Calculated properties

We ran PET-OMat-S+D3(BJ) (machine-learned potential) on Mo₃SSe₄Te [Cm, #8] and found that its volume per atom is 20.2 A^3/atom. When the Nb-Cu-Al compound NbCu₃Al [Cmcm, #63] is calculated with MACE-MPA-0 (machine-learned potential), the volume per atom is 13.9 A^3/atom. We ran r2SCAN+rVV10 on thallium strontium copper chloride (Tl₂SrCuCl₅) [Cmc2₁, #36] and found that its volume per atom is 27.2 A^3/atom. We ran r2SCAN on the Ta-Mo-Mn compound Ta₆Mo₅Mn [Immm, #71] and found that its volume per atom is 16.5 A^3/atom. When indium uranium oxide (In₂UO₆) [Pbcn, #60] is calculated with r2SCAN+rVV10, the volume per atom is 13.2 A^3/atom. When the Mo-Ir-Rh compound Mo₂IrRh [P4/mmm, #123] is calculated with PBEsol, the volume per atom is 14.4 A^3/atom. We ran rVV10 on Hf2S3Se [Pm] and found that its volume per atom is 23.6 A^3/atom. When TmRh3B [Pm-3m] is calculated with r2SCAN, the volume per atom is 14.2 A^3/atom. Experiment gives it a volume of 14.24 Å³/atom (diffraction). When the Sc-Rh-Sn compound ScRh₆Sn₄ [P6̄m2, #187] is calculated with r2SCAN, the volume per atom is 17.8 A^3/atom. We ran PBEsol on the Mg-Sc-Ni compound Mg₂ScNi₉ [R3̄m, #166] and found that its volume per atom is 12.5 A^3/atom. We ran PET-OMat-S (machine-learned potential) on the Gd-Sc-Cu compound GdScCu₄ [Pmma, #51] (1/1 superlattice) and found that its volume per atom is 16.9 A^3/atom. We ran r2SCAN on yttrium aluminum oxide (Y₄Al₂O) [I4/mmm, #139] and found that its volume per atom is 24.1 A^3/atom. We ran PBEsol on mercury magnesium zinc telluride (HgMg₂ZnTe₄) [Pmm2, #25] and found that its volume per atom is 32.1 A^3/atom. When Bi₂Hg₃S₂Cl₈ [C2/m, #12] is calculated with vdW-DF-cx, the volume per atom is 26.5 A^3/atom. As measured, Bi2Hg3S2Cl8 (C2/m) has a volume of 26.40 Å³/atom (293 K, diffraction). When the Nb-Rh-Ir-Pt compound NbRhIrPt [Pmmm, #47] is calculated with r2SCAN, the volume per atom is 14.9 A^3/atom. We ran r2SCAN on YAuAl2 [Cmcm] and found that its volume per atom is 19.3 A^3/atom. When the Sc-Pt-Bi compound Sc₂Pt₂Bi [P4/mbm, #127] is calculated with r2SCAN, the volume per atom is 19.9 A^3/atom. We ran r2SCAN on V2Ni2Ga [Cmmm] and found that its volume per atom is 12.3 A^3/atom. We ran TM on the Ta-Rh-Pt compound TaRhPt₂ [P4/mmm, #123] and found that its volume per atom is 15.1 A^3/atom. We ran r2SCAN on potassium metaarsenate (KAsO₃) [P2₁2₁2₁, #19] and found that its volume per atom is 17.6 A^3/atom. Experimentally, KAsO3 (P21/c) has a volume of 17.39 Å³/atom (300 K, diffraction). We ran r2SCAN on copper indium aluminum telluride (CuIn₄AlTe₈) [P4̄2m, #111] and found that its volume per atom is 34.4 A^3/atom. We ran r2SCAN on the Mg-Rh-Ni compound Mg₄RhNi [P4/mmm, #123] and found that its volume per atom is 16.7 A^3/atom. When the W-Co-Ni compound W₂Co₃Ni₃ [R32, #155] is calculated with PBEsol, the volume per atom is 11.5 A^3/atom. We ran r2SCAN+rVV10 on C₂₄H₁₂Br₂F₈N₆O₂ [P1̄, #2] and found that its volume per atom is 11.1 A^3/atom. When strontium cobalt chloride (SrCo₂Cl₆) [C2/c, #15] is calculated with r2SCAN+U+rVV10, the volume per atom is 25.7 A^3/atom. We ran r2SCAN on Ge₃(PO₄)F₃ [P1, #1] and found that its volume per atom is 16.4 A^3/atom. We ran r2SCAN on Ca₄SeSF₄ [Cmmm, #65] and found that its volume per atom is 17.0 A^3/atom. We ran HSE06+D3(BJ) on HfTiS2Se2 [P1] and found that its volume per atom is 20.6 A^3/atom. When LiCuIn2Te4 [I-4] is calculated with r2SCAN, the volume per atom is 31.7 A^3/atom. When C₆H₄ClNO [P2₁, #4] (1 GPa) is calculated with HSE06+D3(BJ), the volume per atom is 10.8 A^3/atom. When Y6PdSi2 [P-62m] is calculated with r2SCAN, the volume per atom is 25.6 A^3/atom. When barium nickel copper germanide (BaNiCuGe₂) [I4̄m2, #119] is calculated with r2SCAN, the volume per atom is 20.6 A^3/atom.